Simulation summary

A self-trapped hole in zinc-blende GeSi (F-43m) was studied in r2SCAN (remark: no self-trapped carrier was found), where its trapping energy E_trap equals 0.00 eV.
Within r2SCAN, intermetallic TiNiPd₂ (P4/mmm) is found to have a mass per unit volume of 9.69 g/cm^3, an E_hull (compound itself excluded from the hull) of 51 meV/atom, a cohesive energy per atom of 4.93 eV per atom and a density of states at the Fermi level of 0.26 per eV per atom.
Within r2SCAN, Li₄Pu₃S₈Sb (R3̄m) is found to have an effective mass of conduction electrons within the a–b plane of 5.9 m_0 and an electron mass parallel to the c-axis of 25 m_0.
The (011̄2) surface of SnVO₂ (tin vanadium oxide) (R3̄m) (O termination above SnV) was studied in r2SCAN, where its magnetization integrated within the sphere around each topmost V atom equals 1.42 μ_B.
Within r2SCAN, the (131) surface of PrCuSn2 (Cmcm) (ending in Cu over Sn) is found to have an outward relaxation of surface Cu atoms relative to the slab center of -0.53 Å.
Cs₃LiU₂S₆ (cesium lithium uranium sulfide) (C2/m) was studied in r²SCAN+rVV10, where its U spin moment magnitude (with SOC) equals 1.79 μ_B and its total spin moment M_spin with spin–orbit coupling (SOC) equals 3.76 μB per formula unit.
Li₂CoAgH₆ (lithium cobalt silver hydride) (P3̄m1) was studied in r2SCAN, where its conduction-band density-of-states effective mass equals 1.3 m_0, its N_c at 300 K equals 3.6e+19 per cm³, its E_CB2 − E_CB1 equals 1.89 eV, its hole eff. mass equals 1.1 m_0, its DOS effective mass m*_DOS (holes) equals 1.7 m_0 and its effective density of states in the valence band at 300 K equals 5.8e+19 per cm³.
The vacancy-Ti pair (VGa–TiGa) in β-Ga₂O₃ was studied in HSE06, where its metastable trap level E_t − E_v (1-/0) equals 1.82 eV, its metastable trap depth E_c − E_t (1-/0) equals 2.36 eV, its metastable trap level E_t − E_v (2-/1-) equals 1.57 eV and its metastable trap depth E_c − E_t (2-/1-) equals 2.62 eV.
C₂₂H₄F₈O₂ (P1̄) was studied in r²SCAN+rVV10, where its mass per unit volume equals 2.03 g/cm^3.
Within r2SCAN, C₂Si (R3̄m) is found to have a cell volume per atom of 17.8 Å^3/atom.
Within r2SCAN, a self-localized hole in tetragonal O₄SrW is found to have a trapping energy E_trap of 0.54 eV, a trap level above the valence band edge of 1.78 eV and a lattice distortion energy of 1.24 eV.
Within LC-ωPBE, perovskite BaZrS3 (Pnma) (on the r2SCAN+rVV10 structure) is found to have a calculated bandgap of 6.33 eV. As measured, BaZrS3 (Pnma) has a band gap of 1.96 eV (orthorhombic perovskite, single crystal, 80 K, photoluminescence).
Within r2SCAN, Nb₃NiAl₂N (niobium nickel aluminum nitride) (Fd3̄m) is found to have a modulus of the nickel nuclear quadrupole coupling e²Qq/h of 3.14 MHz, a highest nuclear quadrupole resonance frequency of nickel of 1.57 MHz, an aluminum electric field gradient (V_zz) of 0.33 ×10²¹ V/m², a quadrupole asymmetry parameter for aluminum of 0.00, a modulus of the aluminum nuclear quadrupole coupling e²Qq/h of 1.18 MHz and a highest nuclear quadrupole resonance frequency of aluminum of 0.353 MHz.
Ru-99 Moessbauer spectrometry of intermetallic Ti₆Ni₅Ru (C2/m) was studied in r2SCAN, where its isomer shift (IS) at the Ru site relative to Ru metal equals 0.20 mm/s, its eQV_zz(Ru) equals -0.31 mm/s, its ruthenium electric field gradient (V_zz) equals -4.05 ×10²¹ V/m² and its quadrupole asymmetry parameter for ruthenium equals 0.12.
Na₂PuZr₂Te₆ (sodium plutonium zirconium telluride) (C2/m) was studied in r²SCAN+rVV10, where its Pu spin moment magnitude (with SOC) equals 4.86 μ_B and its Zr spin moment magnitude (with SOC) equals 0.25 μ_B.
intermetallic Cs₃RbCd₂Sn₂ (Pm) was studied in HSE06, where its calculated bandgap equals 0.65 eV.